First-principles data

Within r²SCAN, SrLaPdAg in Amm2 is found to have a nearest neighbours (Pd–Ag) of 2.94 Å, a nearest neighbours (La–Pd) of 3.12 Å and a nearest neighbours (Sr–Ag) of 3.19 Å.
Within r²SCAN, SrSnS3 in Pnma (at 600 kelvin) is found to have a lattice thermal conductivity within one 100 nm grain (a) of 0.80 W/(m K), a lattice thermal conductivity within one 100 nm grain (b) of 1.6 W/(m K) and a lattice thermal conductivity within one 100 nm grain (c) of 0.84 W/(m K).
Within HSE06, AmAt3 in R-3 is found to have a computed gap of one spin of 4.24 eV.
the TiWO3 (001) surface in C2/m (thickness t = 13.3 Å) was studied in r²SCAN, where its density of states within about 0.2 eV of the Fermi level equals 0.583 states/eV per atom.
Within r²SCAN with HSE06 band edges, F replacing Se in OsSbSe in P2_1/c is found to have a unpaired electrons (charge +1) of 0.00, a unpaired electrons (charge 0) of 1, a unpaired electrons (charge -1) of 0.00 and a unpaired electrons (charge -3) of 0.00.
2H-molybdenum(IV) selenide in P6_3/mmc was studied in revPBE (remark: it relaxed far from the starting structure; from a calculation that gave no moduli), where its elastic constant C11 equals 110 GPa, its elastic constant C12 equals 25.5 GPa, its elastic constant C13 equals 0.0 GPa, its elastic constant C33 equals 0.2 GPa, its elastic constant C44 equals 0.0 GPa and its elastic constant C66 equals 42.1 GPa. Experiment gives it a C11 of 191 GPa (single crystal, micro-Brillouin light scattering), a C12 of 49 GPa (single crystal, micro-Brillouin light scattering), a C33 of 54.9 GPa (femtosecond pump-probe), a C44 of 18.8 GPa (single crystal, micro-Brillouin light scattering) and a C66 of 71 GPa (single crystal, micro-Brillouin light scattering).
Within r²SCAN, NbWMo in Fmm2 is found to have an elastic constant (C11) of 441 GPa, an elastic constant (C12) of 157 GPa, an elastic constant (C13) of 162 GPa, an elastic constant (C22) of 381 GPa, an elastic constant (C23) of 211 GPa and an elastic constant (C33) of 390 GPa.
Within r²SCAN+rVV10, C11H18BNO5 in P21 is found to have an electrons per atom (filled shells, C 2p) of 2.8, a band centre from the valence band top (filled shells, C 2p) of -4.25 eV, an electrons per atom (filled shells, H 1s) of 0.6, a band centre from the valence band top (filled shells, H 1s) of -5.55 eV, an electrons per atom (filled shells, B 2p) of 1.3 and a band centre from the valence band top (filled shells, B 2p) of -4.27 eV.
Within r²SCAN, U4Ru7B6 in Im-3m is found to have a shear modulus of 107 GPa and a Young's modulus of 277 GPa.
Within HSE06, Ca4Al6O12(SO4) (C4A3$) in I-4 is found to have a computed least direct gap of 6.23 eV and a computed band gap with spin-orbit coupling of 6.23 eV.
wurtz-stannite Li2CdSnS4 was studied in r²SCAN, where its vibrational free energy (50 K) equals 42 meV/atom, its vibrational free energy (100 K) equals 38 meV/atom, its vibrational free energy (200 K) equals 22 meV/atom, its vibrational free energy (298 K) equals -3 meV/atom, its vibrational free energy (600 K) equals -122 meV/atom and its vibrational free energy (1000 K) equals -338 meV/atom.
Within r²SCAN, the LaNi2In (11-20) surface in R-3m (thickness t = 4.4 Å) is found to have a mean distance to the nearest neighbour of 2.536 Å, a distance between the film's outermost nuclei of 2.785 Å and a shortest distance between two atoms of 2.436 Å.
NaAlI4 (sodium aluminum iodide) in Pnma was studied in r²SCAN+rVV10, where its vibrational free energy (50 K) equals 18 meV/atom, its vibrational free energy (100 K) equals 8 meV/atom, its vibrational free energy (200 K) equals -26 meV/atom, its vibrational free energy (298 K) equals -72 meV/atom, its vibrational free energy (600 K) equals -257 meV/atom and its vibrational free energy (1000 K) equals -561 meV/atom.
Within r²SCAN, NbMoRhPt in Pmmm is found to have a plasma frequency of 6.50 eV, a rms Fermi velocity of 7.28 ×10⁵ m/s, a resistivity times mean free path of 8.84 ×10⁻¹⁶ Ω m², a lowest plasma frequency of 6.39 eV, a highest plasma frequency of 6.56 eV and a resistivity times mean free path along best axis of 8.50 ×10⁻¹⁶ Ω m².
Y3Au4In7 in C2/m was studied in r²SCAN, where its mean Bader basin volume (Y) equals 17.3 Å³, its mean Bader basin volume (Au) equals 27.9 Å³ and its mean Bader basin volume (In) equals 22.3 Å³.
NiSi2S5 in P-1 was studied in r²SCAN+rVV10, where its largest atomic moment equals 1.40 μB, its magnetisation equals 0.00 T and its size of the spin polarisation at Fermi level equals 0.00 %.